Compound, Symmetry, Case, Functional, Remark, Result, measured
Sr4MgFe2O6S2, P-4m2, -, r2SCAN meta-GGA, -, largest sphere-integrated spin magnetic moment 3.61 Bohr magnetons; energy of the most stable non-altermagnetic spin configuration with respect to the most stable altermagnetic one -257 meV per magnetic atom, -
Nb3S5, P1, "(100) surface, ending in S over NbS, S, S, Nb and Nb and, on the other side, ending in Nb over S, S, NbS, S and NbS", r2SCAN meta-GGA, -, average surface energy of the two slab faces 0.94 J m⁻²; mean tensile surface stress averaged over in-plane directions 0.8 N/m, -
CdZn₃Se₃Te, P3m1, "+1.5% uniaxial strain along [11-20], other dimensions held", r2SCAN meta-GGA, -, lowest Γ-point phonon frequency excluding acoustic modes (imaginary reported as negative) 28.41 cm⁻¹, -
Fe₂B₂O₅, P-1, -, B3LYP, -, "a 3.349 Å; b lattice parameter 6.132 Å; c-axis lattice parameter 9.431 Å; unit-cell parameter α 103.89 degrees; ∠(a, c) 91.76 degrees; unit cell angle ∠(a, b) 91.52 degrees", "a = 3.239, b = 6.168, c = 9.387 Å (single crystal, single-crystal X-ray diffraction, on the paper's own axes)"
Sr₅Se₇, P-1, -, r²SCAN+rVV10, -, E_form -1.87 eV atom⁻¹, -
LuPd₂Si₂, I4/mmm, -, SevenNet-l3i5 (machine-learned potential), -, volume 16.9 Å^3/atom, -
Mg₃SnSe₂Te₂, R3m, -1.2% biaxial strain in the (11-20) plane, HSE06 hybrid DFT, -, computed minimum direct band gap 1.679 eV, -
Mg₂(BO₃)(OH), Pna2₁, -, r²SCAN+rVV10, -, shear modulus μ 74 GPa; Young's modulus of elasticity 183 GPa, -
MnCu4Hg5, P4/mmm, +2.4% biaxial strain in the (001) plane, GGA-PBEsol, -, computed E_gap 0.00 eV, -
Fe₃In₂S₂, R-3m, -, r2SCAN meta-GGA, -, magnetic moment 1.03 Bohr magnetons per atom, -
YbPtGa, Pnma, -, r2SCAN meta-GGA, -, interband contribution to ε2 at 0.5 eV 94; interband contribution to ε2 at 0.75 eV 75; interband contribution to ε2 at 1 eV 43; interband contribution to ε2 at 1.25 eV 29; interband contribution to ε2 at 1.5 eV 20; interband contribution to ε2 at 2 eV 11, -
Nb₅Ge₃ (110) [I4/mcm]/SrH₂ (100) [Pnma], -, -, r²SCAN+rVV10, this method failed a lab check: work of separation, W_sep 2.05 J m⁻², -